At the DFT (PBEsol) level, TiTaMnNi (F-43m) shows a lowest optical phonon at the zone centre (negative if imaginary) of 175.4 cm⁻¹.
According to r2SCAN meta-GGA, monoclinic AuAlWO6 (P2_1/m, no. 11) has an energy of formation of -1.9 eV/atom.
According to r2SCAN meta-GGA, tetragonal W2FeAl2Si4 (I4/mmm, no. 139) has a shear modulus of 144 GPa and a Young's modulus of 345 GPa.
At the r2SCAN meta-GGA level, orthorhombic HfMoAl (Imma, no. 74) shows a resistivity times mean free path along worst axis of 13.0 ×10⁻¹⁶ Ω m².
At the r2SCAN with HSE06 band edges level, the point defect F_O in tetragonal As2O5 (site 4a at 0.44 0.44 0) (remark: further charges may be stable) shows a unpaired electrons (charge +1) of 0.00 and a unpaired electrons (charge 0) of 1.
At the SevenNet-0 (machine-learned potential) level, Cs2KAgF6 (Fm-3m) shows a volume of 21 Å³/atom. Experimentally, it has a volume of 19.31 Å³/atom (diffraction).
According to r2SCAN and r2SCAN+rVV10, tetragonal ZnInAlSe4 (I-4, no. 82) has an electronic permittivity of 6.34, an ionic permittivity of 2.96, a refractive index of 2.52, a birefringence of 0.010, a reflectance below the gap of 0.186 and an electronic polarisability of 26.9 Å³ per formula unit.
According to r2SCAN meta-GGA, TlBi2O4Br (P4/mmm) has a mean Bader charge (Tl) of 1.69 e, a mean Bader charge (Bi) of 1.86 e, a mean Bader charge (Br) of -0.73 e and a mean Bader charge (O) of -1.17 e.
According to r2SCAN meta-GGA, the (10-17) surface of Y2Se (R-3m) has a work function of 2.8 eV.
According to DFT-LDA, orthorhombic CuSi2P3 (Imm2, no. 44) (-3% biaxial strain in the (100) plane) has a calculated band gap of 0.0 eV.
At the r2SCAN meta-GGA level, La2IrGa3 (Cm) (remark: metallic, and in good metals electrons carry most of the heat) shows a bulk over shear modulus of 2.82, a longitudinal sound speed of 3.65 km/s, a transverse sound speed of 1.79 km/s, a mean sound speed of 2.01 km/s, a Debye temperature of 212 K and a minimum lattice thermal conductivity of 0.51 W/(m K).
At the r2SCAN+rVV10 level, Ti10.5Ga10.2Ge7.4Si7O65 glass (remark: a learned potential made the glass; this method failed its lab check; its conductivities tend to be low) shows a Allen-Feldman thermal conductivity (100 K) of 0.420 W/(m K), a Allen-Feldman thermal conductivity (150 K) of 0.559 W/(m K), a Allen-Feldman thermal conductivity (200 K) of 0.652 W/(m K), a Allen-Feldman thermal conductivity (250 K) of 0.718 W/(m K), a Allen-Feldman thermal conductivity (400 K) of 0.831 W/(m K) and a Allen-Feldman thermal conductivity (500 K) of 0.869 W/(m K).